Simulation summary

r²SCAN gives Ca2 Ge2 Zn1 in C2/m a ħω_p (intraband, unscreened) of 1.51 eV, an unscreened plasma energy (minimum over polarisation directions) of 1.12 eV, a lowest volume plasmon energy E_p of 13.90 eV, an opaque-surface solar absorptance α_sol of 52 %, a visible transmittance T_vis at a film thickness of 10 nm of 20 % and a bandwidth of hyperbolic dispersion of 0.00 eV.
TASK gives the (100) surface plane of Hf1 S4 W1 in P2_1 (11.3 Å film) a surface EA of 4.78 eV.
a dielectric-dependent hybrid + spin-orbit coupling gives the interface of BiInO3 with Ag0.5K0.5NbO3 grown on NdScO3(001) (remark: this method failed a lab check: barrier for electrons) a conduction-band edge of the second layer above that of the first layer of -1.084 eV.
GGA-PBEsol predicts that TaW4MoAs6 in P3m1 has an atomic volume of 17.1 Å3/atom.
HSE predicts that ordered Mg0.5Hg0.5S0.75Se0.25 in Cmm2 has an atomic volume of 25.1 Å3/atom.
r2SCAN + spin-orbit coupling gives hole-type charge carriers in rocksalt LaN in Fm-3m (remark: The undoped crystal's own electrons and holes change the coefficient by 10 μV/K or more up to 10¹⁹ per cm³ at 300 K, up to 10²⁰ at 600 K and up to 10²⁰ at 900 K, and the second set's often at heavier doping and lower temperature too. Those values, of which some even have their sign reversed, hang on the gap, and on giving electrons and holes the same relaxation time. r2SCAN usually makes a gap too narrow. HSE06 gives these bands a gap of 0.65 eV) a maximum power factor per unit relaxation time (PF/τ) at 300 K of 17 ×10¹⁰ W/(m K² s), a maximum power factor per unit relaxation time (PF/τ) at 600 K of 60 ×10¹⁰ W/(m K² s) and a maximum power factor per unit relaxation time (PF/τ) at 900 K of 110 ×10¹⁰ W/(m K² s).
r²SCAN predicts that Cs1 O4 P1 Pb1 in Pnma (at 300 K) has a phonon thermal conductivity in the a direction inside one 100 nm grain of 0.63 W/m·K and a phonon thermal conductivity in the c direction inside one 100 nm grain of 0.49 W/m·K.
r²SCAN predicts that Cr1 P4 in Cc has a modulus of rigidity (G) of 89.0 GPa, a Young's modulus E of 204 GPa, a negative ratio of transverse to axial strain of 0.15, a ρ of 3.72 g cm⁻³, a bulk modulus B of 92.3 GPa and a universal anisotropy index (5G_V/G_R + K_V/K_R − 6) of 0.83. In experiments on Cr1 P4 (C2/c), the bulk modulus is 132.3 GPa (powder, X-ray diffraction in a diamond anvil cell).